Simulation summary

We ran DFT (PBEsol) on PtAgCu2 (I-4m2) and found that its lowest Γ-point phonon frequency excluding acoustic modes (imaginary reported as negative) is 135.0 cm⁻¹, its basal-plane resistivity due to electron-phonon scattering at 300 K is 3.383 uOhm cm, its phonon contribution to the c-axis resistivity at 300 K is 3.364 uOhm cm, its electron-phonon coupling parameter is 0.128 and its electron mean free path λ (300 K) is 29.30 nm.
When AuTa2S6 (C2/m, no. 12) is calculated with rev-vdW-DF2, the ρ_calc is 7.01 g cm⁻³, the energy relative to the most stable decomposition products is 26 meV per atom and the N(E_F) is 0.26 per eV per atom.
When ordered Al0.25In0.75Sb (P-43m, no. 215) is calculated with DFT (PBE), the V/N is 35.2 Å3/atom.
When Pd2AuAgSn (P3m1, no. 156) is calculated with DFT (PBEsol), the c33 is 214.8 GPa, the c44 is 19.02 GPa, the direction-averaged Drude plasma frequency is 6.257 eV, the bare in-plane plasma frequency ω_p,ab is 6.601 eV, the ħω_p,c is 5.504 eV and the direction-averaged resistivity scaling figure of merit (ρ_0λ) is 10.54 10⁻¹⁶ Ω m².
When Na3LuI6 (C2, no. 5) is calculated with r²SCAN+rVV10, the enthalpy of formation is -1.47 eV/atom.
We ran r²SCAN+rVV10 on TcBr3 (Fddd, no. 70) and found that its ρ_calc is 5.37 g cm⁻³, its energy relative to the most stable decomposition products is 30 meV per atom, its E_coh is 3.27 eV/atom and its N(E_F) is 0.20 per eV per atom.
We ran HSE06 defect energies in mass-action equilibrium on CuGaO2 doped to 10^20.5 cm⁻³ with magnesium and prepared at a growth temperature of 1100 °C, a copper share of 1 and an anion share of 0.65 and found that its log10 of the hole concentration in cm⁻³ is 18.69.
When Ca2Ni5B2 (R-3m) is calculated with DFT (PBE), the V/N is 12.8 Å3/atom.
When In2AlP3 (I-4m2, no. 119) (cell parameters taken from In2AlAs3) is calculated with HSE03, the calculated energy band gap is 1.03 eV.
We ran hybrid DFT (HSE06) on KLiMnTe2 (I-4m2, no. 119) and found that its calculated energy band gap is 2.70 eV.
We ran DFT (PBE) on alpha-AlF3 and found that its calculated energy band gap is 7.44 eV. Measurements on AlF3 (R-3c) find a band gap of 11.0 eV (approximate value).
We ran DFT (r2SCAN) on K2NaOF (P4/nmm, no. 129) and found that its ρ_calc is 2.55 g cm⁻³, its energy relative to the most stable decomposition products is 35 meV per atom and its E_coh is 3.19 eV/atom.
We ran DFT (r2SCAN) on clausthalite (PbSe) and found that its bulk modulus K is 53 GPa. Experimentally, it has a bulk modulus of 47.9 GPa (rock salt, 298 K, high-pressure neutron powder diffraction).
We ran PET-OMAD-S (machine-learned potential) on BaCd2P2 (P-3m1) (remark: without LO-TO splitting) and found that its highest Γ-point phonon frequency is 254 cm⁻¹. In experiments on it, the highest zone-centre phonon is 262 cm⁻¹ (powder, Raman).
We ran r²SCAN+rVV10 on K2GdF5 (Cmcm, no. 63) and found that its highest magnetic moment on any atom is 6.83 Bohr magnetons, its spontaneous magnetization is 0.00 T and its E(lowest non-FM order) − E(FM) is -1 meV per magnetic atom.
We ran DFT (PBEsol) on ordered ZnS0.5Se0.5 (P-4m2, no. 115) (+1.5% biaxial strain parallel to (001)) (remark: without LO-TO splitting) and found that its highest Γ-point phonon frequency is 282 cm⁻¹.
When L12 TiPd3 (Pm-3m) (on the lattice of TiZn3) is calculated with DFT (PBE) (remark: doubtful), the mean density of states in a window of roughly ±0.2 eV centred on E_F is 0.360 states/eV per atom.
We ran PET-OMAD-S (machine-learned potential) on MoP (I41md, no. 109) and found that its c44 is 85.62 GPa, its Poisson's ratio from the Hill-averaged bulk and shear moduli is 0.320, its longitudinal wave velocity of the polycrystalline aggregate is 6.760 km s⁻¹, its polycrystalline transverse sound velocity is 3.475 km s⁻¹ and its elastic Debye temperature θ_D is 479.0 K. As measured, MoP (hexagonal WC-type, P-6m2) has a Debye temperature of 573 K (single crystal, calorimetric, specific heat).
When MgCuGe (P4/nmm, no. 129) is calculated with DFT (r2SCAN), the minimum plasma energy over polarizations is 4.82 eV, the fraction of incident solar radiation absorbed by a flat surface is 40 %, the localised surface plasmon Q factor (−ε_1/ε_2) for 800 nm light is 0.92, the reflectance R at λ = 800 nm is 70 %, the daylight transmittance at a film thickness of 10 nm is 55 % and the polarization contrast in reflectance at 800 nm is 28 points.
When HfC2 (P6/mmm, no. 191) (cell parameters taken from HfB2) is calculated with DFT (r2SCAN), the average nearest-neighbor distance ⟨d_NN⟩ is 2.043 Å and the average distance from the C site to its 3 nearest neighbors is 1.809 Å.
We ran EAM (force field) on CoAl3 (P4/mmm, no. 123) and found that its lowest Γ-point phonon frequency excluding acoustic modes (imaginary reported as negative) is 134.4 cm⁻¹.
We ran DFT (r2SCAN) on Cs2Sr(O2)2 (Fddd, no. 70) and found that its enthalpy of formation is -1.56 eV/atom.
When a Hf-for-Nb substitution (Hf_Nb) (next to 3 C) in Nb4CN (P21/m, no. 11) (with 12.5% hafnium) is calculated with DFT (r2SCAN), the mean density of states in a window of roughly ±0.4 eV centred on E_F is 0.387 states/eV per atom.
When GaSb-I (under 4 GPa) is calculated with PET-OMAD-S (machine-learned potential), the bulk modulus K is 67 GPa. As measured, GaSb (F-43m) at ambient pressure has a bulk modulus of 56 GPa (polycrystal, 298 K).